| Element | First ionization energy (kJ/mol) |
|---|---|
| Sn | 709 |
| Ag | 731 |